sphalerite TeZn by PET-MAD-S 1.6 (machine-learned potential) => volume 28.5 Å^3/atom [experiment: volume = 28.22 Å³/atom (diffraction)]
Cl3I (P-1, no. 2), external pressure of 2 GPa by PET-OMAD-S+D3(BJ) (machine-learned potential) => volume 24.8 Å^3/atom [experiment: Cl3I (P-1) at ambient pressure: volume = 30.47 Å³/atom (diffraction)]
Ca2LaPt2 (P21/m, no. 11) by r2SCAN => ħω_p (intraband, unscreened) 2.48 eV, smallest principal Drude plasma energy ħω_p 2.16 eV, lowest-energy plasmon 10.16 eV, −ε′/ε″ (633 nm) 0.28, αs (opaque sample) 48 %, T_lum (film thickness 10 nm) 42 %
ScTaO4(010) [P2/c] with a W5Si3(100) [I4/mcm] overlayer by r²SCAN+rVV10 (remark: this method failed a lab check: work of separation) => interface separation energy 1.59 J m-2
AuSn (P21/m, no. 11) by LAK => density of states within about 0.2 eV of the Fermi energy 0.394 states/eV per atom, Fermi-surface average of vF 10.65 10⁵ m/s
I4KNaRb2 (P2/m, no. 10) by r²SCAN+rVV10 => principal component of the electric field gradient at the potassium site 0.48 ×10²¹ V/m², asymmetry parameter of the electric field gradient at K 0.68, K quadrupolar coupling constant CQ (absolute value) 0.695 MHz, frequency of the uppermost K NQR line 0.373 MHz, principal component of the electric field gradient at the sodium site 0.113 ×10²¹ V/m², asymmetry parameter of the electric field gradient at Na 0.14
CaFeRuSi2 (I-4m2) by r2SCAN => principal component of the electric field gradient at the calcium site -2.04 ×10²¹ V/m², asymmetry parameter of the electric field gradient at Ca 0.00, Ca quadrupolar coupling constant CQ (absolute value) 2.01 MHz, frequency of the uppermost Ca NQR line 0.431 MHz, principal component of the electric field gradient at the iron site -1.01 ×10²¹ V/m², asymmetry parameter of the electric field gradient at Fe 0.00
Ba2F2O9Ti4 (C2/m, no. 12), Cr substituting for Ti (Cr_Ti), crystallographic site 4i, (x, y, z) = (0.17, 0, 0.23) by r²SCAN with HSE06 band edges (remark: further charges may be stable) => emission bandwidth at 300 K for electron capture by a center of charge +1 0.68 eV
Ba2CuS5Sn (Cmc21, no. 36) by r²SCAN+rVV10 => ΔEf -1.31 eV/atom
Cs2S3(110) [Cmc21] with a CuAl2(110) [I4/mcm] overlayer by r²SCAN+rVV10 => shortest distance across the interface 2.26 Å, interface dipole 1.15 eV
BrCoO2Ra (Cmcm, no. 63) by HSE06 => computed E_gap 3.70 eV
BaFe2O4 (Cmc21, no. 36), 300 K by r²SCAN+U => upper cut-off frequency enclosing 50% of the integrated spectral thermal conductivity κ(ω) 41 cm^-1, upper cut-off frequency enclosing 90% of the integrated spectral thermal conductivity κ(ω) 134 cm^-1